HSE gives K$_{4}$PtO$_{2}$ in R-3m, rhombohedral a theoretical smallest direct gap of 2.34 eV and a ρ of 4.22 g cm⁻³. PET-OMAD-S+D3(BJ) (machine-learned potential) gives a 2D sheet of MoSeTe in Pmma, orthorhombic (2-layer) a cleavage energy of 0.96 J m⁻². GGA-PBE predicts that Co2FeSi in Fm-3m has a max. atomic spin moment m$_{s}$ of 2.730 Bohr magnetons. In experiments on Co2FeSi (Fm-3m), the ordered moment is 2.6 μB (L2_1 full Heusler, for Fe, 300 K, XMCD at L2). PBEsol with the coupling to phonons predicts that LuTl$_{3}$ in Pm-3m, cubic has a Sommerfeld coefficient of 7.83 mJ/(mol K²).